Task: estimate the HSE06 hybrid DFT result for Ca2HfO4 in P-62m.
Answer: computed Eg^dir 4.76 eV

Q: What does HSE06 hybrid DFT give for Tl5LaS4 in C2/m?
A: The computed Eg^dir is 1.87 eV, the computed Eg^SOC is 0.83 eV and the computed min. direct gap (incl. SOC) is 1.67 eV.

Task: estimate the HSE06 hybrid DFT result for HgCd2S3 in Cc.
Answer: computed Eg^dir 1.52 eV

Measurements on RbSb (P212121) find a band gap of 0.88 eV.
Task: estimate the B3LYP result for RbSb in P212121.
Answer: computed Eg^dir 1.41 eV

Q: What does HSE06 hybrid DFT give for SrNiPu2N4 in Cmcm?
A: The computed Eg^dir is 0.68 eV.

Task: estimate the HSE06 hybrid DFT result for La2AgInTe5 in Cmc21.
Answer: computed Eg^dir 1.26 eV, computed Eg^SOC 1.00 eV and computed min. direct gap (incl. SOC) 1.02 eV

Q: What does r2SCAN meta-GGA give for K2Ti(O2)F4·H2O in P21/c?
A: The computed Eg^dir is 3.05 eV.

Q: What does HSE06 hybrid DFT give for Cs2AgAlCl6 in P-3m1?
A: The computed Eg^dir is 4.92 eV and the computed Eg^SOC is 4.89 eV.

Task: estimate the HSE06 hybrid DFT result for Zn3GaO3N in P3m1.
Answer: computed Eg^dir 2.36 eV, computed Eg^SOC 2.35 eV, density ρ 5.78 g/cm³ and E_hull (compound itself excluded from the hull) 5 meV/atom

Experiment gives KV3O8 (P21/m) a smallest direct gap of 2.23 eV (powder, diffuse reflectance).
Task: estimate the GW (G₀W₀@r2SCAN) result for KV3O8 in P21/m.
Answer: computed Eg^dir 3.80 eV, Z factor at the valence band edge 0.71 and quasiparticle weight at the conduction band minimum 0.72

Task: estimate the r2SCAN+rVV10 result for Pd2SBr2 in I41/amd.
Answer: computed Eg^dir 1.29 eV

Task: estimate the HSE06 hybrid DFT result for Ca3MoN4 in Pmn21.
Answer: computed Eg^dir 3.73 eV and computed Eg^SOC 3.72 eV

Q: What does HSE06 hybrid DFT give for Ca4AsI5 in C2/m?
A: The computed Eg^dir is 2.77 eV, the computed Eg^SOC is 2.68 eV and the computed min. direct gap (incl. SOC) is 2.73 eV.

Task: estimate the HSE06 hybrid DFT result for Na5CuAs2 in P63/mmc.
Answer: computed Eg^dir 0.93 eV and computed Eg^SOC 0.85 eV

Task: estimate the HSE06 hybrid DFT result for Rb3SnBiSb2 in Cm.
Answer: computed Eg^dir 0.08 eV and computed Eg^SOC 0.00 eV

Task: estimate the HSE06 hybrid DFT result for Li11TiP5 in Cm.
Answer: computed Eg^dir 1.57 eV and computed Eg^SOC 1.24 eV

Q: What does HSE06 hybrid DFT give for Fr2ThO3 in C2/m?
A: The computed Eg^dir is 3.77 eV, the computed Eg^SOC is 3.56 eV and the computed min. direct gap (incl. SOC) is 3.65 eV.

Task: estimate the r2SCAN+rVV10 result for InGaAsP in R3m.
Answer: computed Eg^dir 0.35 eV

Q: What does r2SCAN+rVV10 give for C15H15Cl5Cu5N3S3 in Cm?
A: The computed Eg^dir is 1.74 eV.

Task: estimate the HSE06 hybrid DFT result for Cs3Ge2Cl7 in I4/mmm.
Answer: computed Eg^dir 1.82 eV and computed Eg^SOC 1.76 eV

Q: What does HSE06 hybrid DFT give for K2PdAs2 in Cmcm?
A: The computed Eg^dir is 1.59 eV and the computed Eg^SOC is 1.53 eV.

Q: What does HSE06 hybrid DFT give for Ba2Cd2Sb3 in C2/m?
A: The computed Eg^dir is 0.53 eV, the computed Eg^SOC is 0.42 eV and the computed min. direct gap (incl. SOC) is 0.47 eV.

Q: What does HSE06 hybrid DFT give for CsCa2Br5 in Immm?
A: The computed Eg^dir is 5.32 eV and the computed Eg^SOC is 5.11 eV.

Q: What does HSE06 hybrid DFT give for CuCoO2 delafossite?
A: The computed Eg^dir is 3.25 eV.

Q: What does HSE06 hybrid DFT give for quadruple perovskite TmCu3Fe4O12 in Im-3 (remark: 4f levels left out)?
A: The computed Eg^dir is 2.03 eV.

Task: estimate the HSE06 hybrid DFT result for KNaTiF6 in P312.
Answer: computed Eg^dir 7.34 eV and computed Eg^SOC 7.32 eV

Experimentally, RbGeTaS5 (P-1) has a band gap of 1.92 eV (triclinic).
Task: estimate the r2SCAN+rVV10 result for RbGeTaS5 in P-1.
Answer: computed Eg^dir 1.19 eV and computed Eg^SOC 1.17 eV

Task: estimate the r2SCAN+U result for Mg3FeAlGeO8 in R3m.
Answer: computed Eg^dir 3.12 eV and computed Eg^SOC 3.08 eV

Q: What does r2SCAN+U give for Ni4TiGeO8 in Cm?
A: The computed Eg^dir is 1.79 eV and the computed Eg^SOC is 1.78 eV.

Q: What does HSE06 hybrid DFT give for GaSnBrCl2 in P21/m?
A: The computed Eg^dir is 3.58 eV, the computed Eg^SOC is 3.44 eV and the computed min. direct gap (incl. SOC) is 3.52 eV.

Task: estimate the HSE06 hybrid DFT result for CsHfSe2F in P21/m.
Answer: computed Eg^dir 2.22 eV, computed Eg^SOC 2.12 eV and computed min. direct gap (incl. SOC) 2.12 eV

Q: What does HSE06 hybrid DFT give for NiRhSe6 in P-1?
A: The computed Eg^dir is 1.14 eV.